DFT results

ordered K0.5Rb0.5CdIrCl6 (C2), under uniaxial strain of +2% in the [100] direction by PET-OMat-S (machine-learned potential) -> average volume per atom 30.5 A^3/atom
NiMnAl2O6 (R3) by r2SCAN+U -> average volume per atom 9.0 A^3/atom
Na2VCl4 (Cmmm) by r2SCAN+U -> average volume per atom 23.9 A^3/atom
AgAuCl4 (C2/m) by r2SCAN+D3(BJ) -> average volume per atom 25.5 A^3/atom [experiment: AgAuCl4 (C2/c): volume = 24.88 Å³/atom (diffraction)]
NiRhCu4 (P4/mmm) by DFT-r2SCAN -> average volume per atom 11.7 A^3/atom
bismuth telluride (Bi2Te3) (P-3m1), +2% (0001) biaxial strain by PET-OMAD-S+D3(BJ) (machine-learned potential) -> average volume per atom 32.7 A^3/atom [experiment: unstrained Bi2Te3 (R-3m): volume = 33.87 Å³/atom (diffraction)]
ZrPtIn (P63/mmc) by DFT (LDA) -> average volume per atom 18.5 A^3/atom
SrPbHf2O6 (Imm2), -1.5% biaxial strain in the (100) plane by DFT-HSE06 -> average volume per atom 13.4 A^3/atom
RbNa2H2F (I4/mmm) by DFT-PBEsol -> average volume per atom 17.8 A^3/atom
In5Se2S4 (R-3m) by DFT-r2SCAN -> average volume per atom 24.2 A^3/atom
Sr6PtBi2 (P-62m) by PET-OMat-S (machine-learned potential) -> average volume per atom 37.2 A^3/atom
PdAu6Zn2 (C2/m) by DFT-r2SCAN -> average volume per atom 16.7 A^3/atom
Al2BN2P (Imm2) by DFT-PBEsol -> average volume per atom 11.1 A^3/atom
Hf5Zr3Pt2Cu2 (Cm), at 3 GPa by PET-MAD-S 1.6 (machine-learned potential) -> average volume per atom 18.7 A^3/atom
Y6Ga2Al (Immm) by DFT-r2SCAN -> average volume per atom 27.2 A^3/atom
Pt3AuAs8 (R-3) by DFT-r2SCAN -> average volume per atom 18.6 A^3/atom
TlCeF6 (Fm-3m) by DFT-r2SCAN -> average volume per atom 22.9 A^3/atom
Ga2Al2B2Sb3P3 (C2) by DFT-PBEsol -> average volume per atom 20.6 A^3/atom
Cu2HgSiTeS3 (Cm) by DFT-r2SCAN -> average volume per atom 21.3 A^3/atom
HMgOF (Pmn21) by DFT-PBEsol -> average volume per atom 8.7 A^3/atom [experiment: HMgOF (Pnma): volume = 9.10 Å³/atom (diffraction)]
NaAgLiRhH6 (P3m1) by DFT (LDA) -> average volume per atom 10.8 A^3/atom
RbK2TlCl4 (P2/m) by r2SCAN+rVV10 -> average volume per atom 31.9 A^3/atom
Ra2Ba2O(O2)3 (P4/nmm) by DFT-HSE06 -> average volume per atom 18.5 A^3/atom
chalcopyrite silver gallium selenide by optB86b-vdW -> average volume per atom 25.1 A^3/atom [experiment: volume = 24.42 Å³/atom (diffraction)]